DFT results

Formula	Space group	observed	Functional	Bulk modulus [GPa]
Ni3Sb2As2	P2_1/c	-	PET-OMat-S (machine-learned potential)	101
Hf3Cu2	I4/mmm	-	DFT-r2SCAN	125
NbP2	P6/mmm	-	DFT-PBEsol	156
DyFeSi	P4/nmm	-	DFT-r2SCAN	95
SmCuS2	P2_1/c	-	DFT-r2SCAN	84
Rh2SbTe3	Pc	-	DFT-r2SCAN	106
Li3SmSb2	P-3m1	-	DFT-r2SCAN	46
Cs2Ti5O11	C2/m	-	DFT-r2SCAN	52
V3W2Si3	Ibam	-	DFT-r2SCAN	244
Be7AlAsTe7	Pmm2	-	r2SCAN+rVV10	63
NbH10C4OS2Cl3	P1	-	r2SCAN+rVV10	12
C16H14CuO6	P2_1/c	-	r2SCAN+rVV10	18
MoO(PO4)	P4/n	-	r2SCAN+U	54
YSc2O4	Cmcm	-	DFT-r2SCAN	184
CaPt3O6	Cmmm	-	DFT-r2SCAN	207
SrFe2Ga9	P6/mmm	-	DFT-r2SCAN	81
SrCa3S4	Cmmm	-	DFT-r2SCAN	59
Sr3Rh4Bi4	I-43m	-	r2SCAN+rVV10	80
zinc-blende InSb	F-43m	bulk modulus = 48 GPa (zincblende, low-temperature limit)	LAK	37
cubic TiAl3	-	TiAl3 (I4/mmm): bulk modulus = 97 GPa (ultrasonic pulse echo)	DFT-PBEsol	112
Rb4P21I	Cmcm	-	r2SCAN+rVV10	20
Hf2MnCo6	Fmmm	-	DFT-r2SCAN	170
AlVO3	R3c	-	r2SCAN+U	233
MnFe14Ge	Cmmm	-	DFT-r2SCAN	152